Within BEEF-vdW, Co2FeSi in Fm-3m, no. 225 is found to have a lattice constant a of 5.649 Å. Experiment gives it a = 5.64 Å (bulk).

scheelite erbium orthovanadate (temperature: 300 K) was studied in r²SCAN, where its frequency below which heat is carried (50%) equals 63 cm-1 and its frequency below which heat is carried (90%) equals 243 cm-1.

Within r²SCAN, Zn2SnGeP4 in I-4, no. 82 (remark: signs depend on the cell's orientation) is found to have a Pockels coefficient (r63) of 2.51 pm/V, a Pockels coefficient (r41) of 2.49 pm/V, a Pockels coefficient (r51) of 0.41 pm/V and a Pockels coefficient (r13) of 0.37 pm/V.

CdZnSe2 in R3m, no. 160 (+2% biaxial (0001) strain at constant perpendicular cell length) was studied in HSE06, where its calculated band gap equals 1.6 eV. Experimentally, unstrained CdZnSe2 (alloy, F-43m) has a band gap of 2.1 eV (experimental value quoted from Adachi's 2009 compilation).

Within r²SCAN, YPdAuSi2 in I-4m2 is found to have a shear modulus of 57.9 GPa, a Young's modulus of 152 GPa, a Poisson ratio of 0.31, a density of 8.47 g/cm³, a hydrostatic bulk modulus of 136 GPa and a universal anisotropy index of 0.19.

Ti4Si5Ge3 in Cm, no. 8 was studied in HSE06, where its volume equals 15 Å³/atom.

NaTlHfF6 in P-31c was studied in HSE06, where its calculated least direct gap equals 6.70 eV, its calculated band gap with spin-orbit coupling equals 6.45 eV and its calculated least direct gap with spin-orbit coupling equals 6.45 eV.

Within r2SCAN+U, MnP2O8 in C2/c, no. 15 is found to have a largest spin moment within a sphere of 2.54 μB and a best other order less best altermagnet of -3.0 meV per magnetic atom.

Within HSE06+SOC, CsGa3 in I-4m2, no. 119 is found to have a undoped conductivity over relaxation time (300 K) of 0.0013 ×10¹⁸ per Ω m s, a undoped conductivity over relaxation time (600 K) of 0.25 ×10¹⁸ per Ω m s and a undoped conductivity over relaxation time (900 K) of 1.7 ×10¹⁸ per Ω m s.

Within r²SCAN, AgSc(CO3)2 in C2/c, no. 15 is found to have a field gradient Vzz (C) of 2.79 ×10²¹ V/m² and a field gradient's asymmetry (C) of 0.17.

Within r2SCAN with HSE06 band edges, the crystalline CuW/HfSiO4 interface (remark: a learned potential made the glass; doubtful) is found to have a hole barrier of 4.259 eV.

Within r2SCAN+rVV10 with HSE06 band edges, α-BaCu2S2(001) with a rhombohedral LaCuO2(01-12) overlayer is found to have a valence offset (film less substrate) of -1.17 eV and a conduction offset (film less substrate) of 0.61 eV.

Within r²SCAN, RbAlF4 (rubidium tetrafluoroaluminate) in P4/mmm, no. 123 is found to have an elastic constant (C11) of 174 GPa, an elastic constant (C12) of 28.9 GPa, an elastic constant (C13) of 28.9 GPa, an elastic constant (C33) of 91.8 GPa, an elastic constant (C44) of 21.4 GPa and an elastic constant (C66) of 39.3 GPa.

CaMnP4O12 in C2/c, no. 15 was studied in r2SCAN+U, where its isochoric specific heat at 298 K equals 0.698 J/(g K).

Hf2ZnB2 in Cmmm, no. 65 was studied in r²SCAN, where its reflectance (450 nm) equals 45 %, its reflectance (550 nm) equals 45 %, its reflectance (633 nm) equals 44 % and its reflectance (650 nm) equals 44 %.

LaAg2O4 in I41/a (-1.5% biaxial strain in the (001) plane) was studied in SG4, where its volume equals 13 Å³/atom.

Rb2AuH5 in I4mm, no. 107 (+3.6% biaxial (001) strain at constant perpendicular cell length) was studied in HSE06, where its calculated smallest direct gap equals 2.633 eV, its energy relative to the unstrained cell equals 4.380 meV/atom and its mean in-plane stress, positive in tension equals 0.894 GPa.

MgZr2Rh in P4mm, no. 99 (at 6 gigapascals) was studied in LDA (VWN), where its calculated band gap equals 0.0 eV.

Within r2SCAN+SOC, electrons in LuY7O12 in I212121 is found to have a highest power factor over relaxation time (300 K) of 2.9 ×10¹⁰ W/(m K² s), a highest power factor over relaxation time (600 K) of 7.9 ×10¹⁰ W/(m K² s) and a highest power factor over relaxation time (900 K) of 13 ×10¹⁰ W/(m K² s).

Within r²SCAN, Cs2K3NaH4Cl2 in C2, no. 5 is found to have a static permittivity of 6.

Within r²SCAN, Cs2NbF6 in C2/m, no. 12 is found to have a hole mass (along b) of 12 m_e.

Within r2SCAN+U, Pa2NpO6 in P-3m1, no. 164 is found to have a states at the Fermi level of 0.31 per eV per atom.

Within r²SCAN, ScTiSbO6 in P-31c, no. 163 is found to have an electron Frohlich coupling of 3.05, an electron polaron binding of 247 meV, a hole Frohlich coupling of 5.26 and a mean longitudinal polar phonon of 78 meV.

crystalline Re3Hf on amorphous ZrO2 with 4.5 O/nm² between them was studied in r²SCAN (remark: a learned potential made the glass; this method failed its lab check), where its effective work function equals 4.094 eV.

Within r2SCAN+rVV10, La8P3Te3S in R-3m is found to have a field gradient Vzz (P) of 0.36 ×10²¹ V/m², a field gradient's asymmetry (P) of 0.96, a field gradient Vzz (Te) of -1.69 ×10²¹ V/m², a field gradient's asymmetry (Te) of 0.08, a field gradient Vzz (S) of -0.12 ×10²¹ V/m² and a field gradient's asymmetry (S) of 0.00.

Within r2SCAN+U, CrCmTeO6 in P-31c, no. 163 is found to have a hole mass (in the ab plane) of 7.5 m_e and a hole mass (along c) of 8.2 m_e.

AgCuAl2S4 in I-4, no. 82 was studied in HSE06, where its energy of formation equals -0.9 eV/atom.

Within r2SCAN+rVV10 with HSE06 band edges, trigonal Pr2O3(0001) with an antifluorite Na2O(111) overlayer, fit 3 (remark: 4f levels left out) is found to have a valence offset (film less substrate) of 2.19 eV and a conduction offset (film less substrate) of 0.583 eV.

Within r²SCAN, Y5NiRu4 in P4/mmm is found to have a plasma frequency of 5.16 eV, a rms Fermi velocity of 6.35 ×10⁵ m/s, a resistivity times mean free path of 12.4 ×10⁻¹⁶ Ω m², a lowest plasma frequency of 5.08 eV, a highest plasma frequency of 5.19 eV and a resistivity times mean free path along best axis of 12.1 ×10⁻¹⁶ Ω m².

Within HSE06, the Ga2NP (010) surface in Cm, no. 8 (8.8 Å thick) is found to have a calculated smallest direct gap of 1.373 eV.

tetragonal CuAl2(101) on a tetragonal K2HgO2(101) substrate, fit 3 was studied in r2SCAN+rVV10, where its shortest distance across equals 1.72 Å and its interface dipole equals 3.53 eV.

Nb6Mn6ZnGaSi4 in P3, no. 143 was studied in r2SCAN+DMFT at 600 K with a fixed double counting, where its magnetic ions' share of the states at the poorer edge of the gap by DMFT, taken as 0 if there is no gap or a wide band sets it equals 0.00 %.